Simulation summary

YNiPt3Cu (P-6m2) by r2SCAN => net magnetic moment 0.2 μB per atom
orthorhombic SrCeSc2O6 (Pmc21, orthorhombic) by r2SCAN => density 5.31 g/cm³, energy above competing phases 32 meV/atom, cohesive energy 6.72 eV/atom
orthorhombic Sr3P4 (Fdd2, orthorhombic) by PBE+D3(BJ) => calculated smallest direct gap 1.063 eV
orthorhombic MgTa2S4 (Imm2, orthorhombic) by r2SCAN => formation energy -1.3 eV per atom
hexagonal TaVN2 (P-6m2, hexagonal) by r²SCAN+rVV10 (remark: doubtful: it includes the strain energy of another functional's geometry) => formation energy -1.4 eV per atom
NaAlSi2O6 jadeite by a hybrid's calculation of manganese's light (HSE06 ΔSCF on r²SCAN+U's structure, scaled to measurement) => energy of Mn⁴⁺'s ²E line 1.81 eV
ZrMn2Pt3Sb3 (Imm2), double counting: fixed, kelvin: 600 by PBEsol+DMFT at 600 K with a fixed double counting => magnetic ions' share of the states at the poorer edge of the gap by DMFT, taken as 0 if there is no gap or a wide band sets it 0.0 %
BaCd(N3)4 (I-42m) by r2SCAN => density 2.07 g/cm³, energy above competing phases 298 meV/atom, cohesive energy 4.18 eV/atom
NaCu2InI6 (Cm) by r²SCAN+rVV10 => density 5.20 g/cm³, energy above competing phases 48 meV/atom, cohesive energy 2.63 eV/atom
orthorhombic SrAl2UO6 (Pmn21, orthorhombic) by r2SCAN (remark: the magnetic order is undecided) => largest atomic moment 1.69 μB, magnetisation 0.22 T, lead of parallel spins over the best other order 0.0 meV per magnetic atom
rhombohedral Y2S (R-3m, rhombohedral) by r2SCAN => density 4.47 g/cm³, energy above competing phases 42 meV/atom, cohesive energy 5.21 eV/atom, states at Fermi level 0.59 per eV per atom
NbTa2C3 (I4/mmm) by LDA => density of states within about 0.2 eV of the Fermi level 0.284 states/eV per atom
In4P3As/Ga3InAs3Sb (cation first, ε = −1.5% in Ga3InAs3Sb) by HSE06 with PBE spin-orbit shift and PBE potential alignment (remark: positive if it keeps its carrier in the second material) => valence band offset 0.438 eV, conduction band offset 0.212 eV
MgHgBr4 (R-3m) by HSE06+D3 => formation energy -1.1 eV per atom
cubic Sc2OsGa (Fm-3m, cubic) by r2SCAN => density 8.39 g/cm³, energy above competing phases 63 meV/atom, cohesive energy 5.33 eV/atom, states at Fermi level 0.48 per eV per atom
spinel dimagnesium silicate, under 2.5 GPa pressure by PBEsol => lowest optical phonon at the zone centre (negative if imaginary) 205.5 cm⁻¹, mean lattice thermal conductivity at 300 K 35.80 W/(m K), mean lattice thermal conductivity at 300 K with a single isotope of each element 36.98 W/(m K) [expt.: Mg2SiO4 (forsterite, Pnma) at ambient pressure: thermal conductivity = 5.1 W/(m K) (average value)]
orthorhombic TlCdZrF7 (Cmcm, orthorhombic) by r2SCAN => density 5.58 g/cm³, energy above competing phases 2 meV/atom, cohesive energy 4.69 eV/atom
orthorhombic dipotassium telluride (K2Te) (Pnma, orthorhombic) by a learned potential, quasi-harmonic to first order, on a structure that the potential relaxed and DFT didn't => mean linear thermal expansion at 300 K by a learned potential 33.9 10⁻⁶/K, mean Grüneisen parameter at 300 K by a learned potential 1.48, thermal pressure coefficient at 300 K by a learned potential 1.52 MPa/K, thermal expansion along a at 300 K by a learned potential 34.7 10⁻⁶/K, thermal expansion along b at 300 K by a learned potential 50.8 10⁻⁶/K, thermal expansion along c at 300 K by a learned potential 16.1 10⁻⁶/K
tetragonal BaAl4 (I4/mmm, tetragonal) by r²SCAN+rVV10 => volume 23 Å³ per atom
zinc monoxide (ZnO), biaxially strained by +2.4% in the (0001) plane by WC => volume 12 Å³ per atom [expt.: unstrained ZnO (P63mc): volume = 11.90 Å³/atom (293 K, diffraction)]
fcc calcium metal, biaxially strained by -3% in the (001) plane by MEAM (force field) => volume 42 Å³ per atom [expt.: unstrained Ca (Fm-3m): volume = 43.93 Å³/atom (298 K, diffraction)]
2H-Si0.5Ge0.5, biaxially strained by -1.6% in the (0001) plane by PBEsol => bulk modulus 91 GPa
delta′-dititanium nitride by PBEsol => phonon-limited resistivity at 300 K along the best direction 29.33 μΩ cm, ratio of the highest to the lowest resistivity by direction 1.32, resistivity at 300 K of a square wire 8 nm wide 45.3 μΩ cm
orthorhombic CaTa2N4 (Pnma, orthorhombic) by r²SCAN, of the electrons alone, at long wavelengths => refractive index 3.086, birefringence 0.408